First-principles data

Formula & Symmetry & System & experiment & Theory & Result \\
\hline
ordered CsBr$_{0.5}$Cl$_{2.5}$ & No. 166 & - & - & r²SCAN+rVV10 & total magnetic moment per atom 0.0 μ_B/atom \\
RbLiSi2O5 & P21 & - & - & r²SCAN & ion-clamped dielectric constant (r²SCAN) 2.45 \\
B$_2$CsNbO$_6$ & No. 8 & - & - & r²SCAN & bulk modulus B$_0$ 86 GPa \\
CuGa$_3$Pd$_2$Zr$_3$ & No. 189 & - & - & r²SCAN & modulus of elasticity in shear 45 GPa \\
CrFeGeRh & No. 119 & - & - & r²SCAN & volume 13 Å^3/atom \\
KRhTe$_2$ & No. 166 & temperature: 300 & - & self-consistent phonons (a learned potential corrected by r²SCAN+rVV10, on DFT's structure as the potential relaxed it when warm) & minimum static SCPH frequency in the supercell at 300 K with a machine-learned potential corrected to r2SCAN 29 cm⁻¹; lowest cell-doubling ω$_{static}$ (SCPH, 300 K, r2SCAN-corrected MLP) 29 cm⁻¹; static frequency of the lowest Γ-point optical phonon at 300 K from SCPH with an r2SCAN-corrected potential 91 cm⁻¹; lowest optical ω$_{static}$(Γ), if polar (SCPH, 300 K, r2SCAN-corrected MLP) 91 cm⁻¹; anharmonicity measure σ at 300 K from SCPH with an r2SCAN+rVV10-corrected potential 0.20; mean atomic volume at 300 K by SCPH with an r²SCAN-corrected machine-learned force field 27.98 Å^3/atom \\
zinc-blende SZn & - & P = 12 GPa & SZn (F-43m) at ambient pressure: volume = 19.84 Å³/atom (diffraction) & Stillinger-Weber (force field) & volume 18 Å^3/atom \\
NpPbPd & No. 194 & - & - & GGA-PBE & E$_{form}$ -0.2 eV per atom \\
Cl$_3$I$_4$Nb$_3$Te & No. 156 & - & - & r²SCAN+rVV10 & volume 29 Å^3/atom \\
rock-salt SrO & Fm-3m & at 3 GPa & SrO (NaCl type, Fm-3m) at ambient pressure: bulk modulus = 91 GPa (mean cation polyhedral modulus, equals crystal's by symmetry) & GGA-PBEsol & bulk modulus B$_0$ 107 GPa \\
Mo$_2$O$_5$Y$_2$ & No. 84 & - & - & r²SCAN+U & D$_{calc}$ 6.16 g/cm3; formation energy with respect to competing phases 243 meV per atom \\
cubic Mg$_2$Sn & - & cell parameters taken from Mg$_2$Pb & - & DFT-LDA & average DOS within approximately ±0.2 eV of the Fermi level 0.083 states/eV per atom \\